| Compound | Symmetry | Case | Functional | Remark | Result | measured |
|---|---|---|---|---|---|---|
| AuCd$_{4}$La$_{2}$Rh | No. 38 | - | r²SCAN | - | number of electrons in occupied 5d states per La atom 2.6; mean energy of the filled lanthanum 5d states measured from the Fermi level -2.28 eV; number of electrons in occupied 4f states per La atom 0.2; mean energy of the filled lanthanum 4f states measured from the Fermi level -1.68 eV; number of electrons in occupied 4d states per Rh atom 8.6; mean energy of the filled rhodium 4d states measured from the Fermi level -2.15 eV | - |
| AlPd$_{3}$Ti$_{2}$ | No. 65 | - | r²SCAN | - | ħω_p 2.92 eV; root-mean-square Fermi velocity 2.69 ×10⁵ m/s; bulk resistivity × electron mean free path 16.6 ×10⁻¹⁶ Ω m²; minimum plasma frequency 2.30 eV; ω$_{p}$,max 3.27 eV; resistivity × MFP along the best axis 13.1 ×10⁻¹⁶ Ω m² | - |
| Ag$_{5}$Ba | No. 216 | - | r2SCAN-L | - | E$_{f}$ -0.11 eV atom⁻¹ | - |
| P-421c Pd4Se(001) on R-3m Ti5Al2C3(0001) | - | - | r2SCAN+rVV10 | - | work of separation 4.96 J m⁻²; minimum distance across the interface d$_{min}$ 2.56 angstrom; contact potential difference -0.0702 eV | - |
| Cu$_{3}$LaO$_{12}$Ti$_{4}$ | No. 204 | - | r2SCAN+U | - | E$_{f}$ -2.68 eV atom⁻¹ | - |
| GaLa$_{3}$O$_{6}$ | No. 36 | Mg$_{Ga}$, growth conditions most conducive to defect formation | r2SCAN with HSE06 band edges | - | formation energy (E$_{F}$ = E$_{g}$/2) -0.15 eV | - |
| LaO$_{5}$SiTi | No. 15 | - | r2SCAN+U | - | B/G 2.85; longitudinal acoustic velocity 6.52 km/s; shear sound velocity 3.18 km/s; Debye velocity 3.58 km/s; Debye temperature θ$_{D}$ 459 K; minimal lattice thermal conductivity (k$_{min}$) 1.3 W m⁻¹ K⁻¹ | - |
| GaLa$_{2}$N$_{3}$ | No. 15 | O$_{N}$, 8f lattice site located at 0.17, 0.32, 0.37 | r2SCAN with HSE06 band edges | - | trap level E$_{t}$ − E$_{v}$ (-1/+1) 2.47 eV | - |
| Cu$_{3}$Se$_{2}$/AlGaAs$_{2}$ (001) Schottky junction | - | - | r²SCAN | - | interfacial energy σ 0.22 J m⁻² | - |
| a-As$_{15}$Ge$_{34}$Se$_{51}$ | - | - | r2SCAN+rVV10 | a learned potential made the glass | ε$_{∞}$ 9.00; static dielectric constant 13.7 | - |
| TiTaMo4 | P4/mmm | - | revTPSS | - | ρ$_{calc}$ 10.75 g/cm³; total DOS at the Fermi energy 0.58 per eV per atom | - |
| K2Ni(SO4)2·6H2O | P21/c | - | r2SCAN+U | - | modulus of the nickel nuclear quadrupole coupling e²Qq/h 13.2 MHz; highest-frequency Ni NQR line 6.69 MHz; EFG tensor eigenvalue V$_{zz}$ for S -0.68 ×10²¹ V/m²; S quadrupolar asymmetry parameter η$_{Q}$ 0.58; modulus of the sulfur nuclear quadrupole coupling e²Qq/h 1.14 MHz; highest-frequency S NQR line 0.603 MHz | - |
| NbSn$_{2}$ | No. 180 | spin-unpolarized | r²SCAN | - | V/N 22.5 A^3/atom | NbSn2 (Fddd): volume 22.12 Å³/atom (diffraction) |
| Ba$_{11}$GaSb$_{9}$ | No. 45 | - | r2SCAN+rVV10 | - | mean atoms-in-molecules (AIM) charge on Ba 1.26 e; mean atoms-in-molecules (AIM) charge on Ga 0.09 e; mean atoms-in-molecules (AIM) charge on Sb -1.55 e | - |
| hexagonal Na3Bi | P63/mmc | - | r2SCAN+SOC | The undoped crystal's own electrons and holes change the coefficient by 10 μV/K or more up to 10¹⁹ per cm³ at 300 K, up to 10²⁰ at 600 K and up to 10²⁰ at 900 K, and the second set's often at heavier doping and lower temperature too. Those values, of which some even have their sign reversed, hang on the gap, and on giving electrons and holes the same relaxation time. r2SCAN can close a real gap | σ$_{a}$/τ (undoped, 300 K) 0.76 ×10¹⁸ per Ω m s; σ$_{a}$/τ (undoped, 600 K) 1.9 ×10¹⁸ per Ω m s; σ$_{a}$/τ (undoped, 900 K) 3.3 ×10¹⁸ per Ω m s; undoped conductivity σ along lattice vector c divided by scattering time τ at 300 K 0.38 ×10¹⁸ per Ω m s; undoped conductivity σ along lattice vector c divided by scattering time τ at 600 K 1.2 ×10¹⁸ per Ω m s; undoped conductivity σ along lattice vector c divided by scattering time τ at 900 K 2.5 ×10¹⁸ per Ω m s | - |
| F$_{12}$NiPd$_{3}$Rb$_{2}$ | No. 5 | - | r2SCAN+U | - | first-neighbor distance r(Ni–F) 1.96 angstrom; first-neighbor distance r(Pd–F) 1.96 angstrom; first-neighbor distance r(Rb–F) 2.89 angstrom | - |